Calculated properties

Task: estimate the GGA-PBEsol result for Ca3MgS4 (Pm-3m).
Answer: shear sound speed (polycrystalline) 4.037 km s⁻¹ and Debye temperature (elastic) 480.0 K

Task: estimate the PET-OMAD, quasi-harmonic to first order, on a structure that the potential relaxed and DFT didn't result for HgBaLi2Sb2 (#156).
Answer: αL (directional avg., 300 K, ML potential) 26.3 ×10⁻⁶ K⁻¹, mean Grüneisen constant at 300 K using a machine-learned force field 1.76, thermal pressure coefficient at 300 K from a machine-learning potential 2.65 MPa/K, linear thermal expansion coefficient along the a axis at 300 K from a machine-learning potential 28.3 ×10⁻⁶ K⁻¹, linear thermal expansivity parallel to b at T = 300 K (machine-learned force field) 28.3 ×10⁻⁶ K⁻¹ and MLIP-predicted c-axis CTE at 300 K 22.2 ×10⁻⁶ K⁻¹

Q: What does MACE-MPA-0 (machine-learned potential) give for V3Ti3C4 (#156) (remark: without LO-TO splitting)?
A: The highest-frequency Γ mode without LO–TO splitting is 642 cm⁻¹.

Q: What does LDA give for CsCl-type RuSc?
A: The bulk modulus is 168 GPa.

Q: What does rev-vdW-DF2 give for a sheet of alpha-SnSe (Pnma) (1 layer)?
A: The cleavage energy is 0.48 J/m^2.

Q: What does r²SCAN+rVV10 give for Rb3Sb2Br9 (#164)?
A: The computed minimum direct band gap is 1.97 eV.
Experiment gives Rb3Sb2Br9 (P-3m1) an optical gap of 2.48 eV (at an unstated temperature).

Q: What does r²SCAN give for Cs3(PF6)2Br (R-3c)?
A: The clamped-ion permittivity ε∞ computed with the r2SCAN functional is 2.04.

Q: What does PBEsol, Reuss's bound at 300 K give for zinc-blende MgSe (#216)?
A: The BR (300 K, PBEsol) is 46.5 GPa.
Experimentally, MgSe (Fm-3m) has a bulk modulus of 62.8 GPa (powder, energy-dispersive X-ray diffraction under pressure).

Q: What does HSE give for Mg2SbSeI5 (#8)?
A: The computed minimum direct band gap is 2.28 eV.

Q: What does r²SCAN, from the optical spectrum give for Ca2Pd2Cd (Immm)?
A: The Drude plasma frequency is 5.20 eV.

Task: estimate the GGA-PBE result for Mo2NdSiC (#63).
Answer: ρ_calc 7.38 g/cc, energy relative to the most stable decomposition products 10 meV per atom and DOS at EF 0.50 per eV per atom

Q: What does GGA-PBEsol give for ordered CdS0.5Se0.5 (#115) (-0.8% equibiaxial strain in (001))?
A: The CBM effective mass is 0.07 m_0.

Task: estimate the VASP (PBE+U) result for the Be impurity in Al14Ga22N36.
Answer: defect energy level relative to the valence band maximum 0.7426 eV, base-10 logarithm of the hole capture coefficient -4.45 cm³/s, emission energy 2.31 eV and Cn,rad 0.206 10⁻¹³ cm³/s

Q: What does r²SCAN give for TlInTe2 (I-42d)?
A: The average volume per atom is 38.7 Å³ per atom.
When TlInTe2 (I4/mcm) is measured, the volume is 32.28 Å³/atom (diffraction).

Task: estimate the PBEsol, quasi-harmonic to first order result for Sn2ThLu3C2 (#156).
Answer: average linear thermal expansion coefficient at 300 K (PBEsol) 9.8 ×10⁻⁶ K⁻¹, DFT-PBEsol average linear TEC in the range 300–1000 K 10.3 ×10⁻⁶ K⁻¹, PBEsol Grüneisen parameter γ at 300 K 1.41 and PBEsol thermal pressure coefficient at 300 K 2.56 MPa/K

Q: What does PET-OMat-S (machine-learned potential) give for zinc-blende ZnSe (under an applied pressure of 0.5 GPa)?
A: The average volume per atom is 23.4 Å³ per atom.
Experimentally, ZnSe (F-43m) at ambient pressure has a volume of 22.55 Å³/atom (diffraction).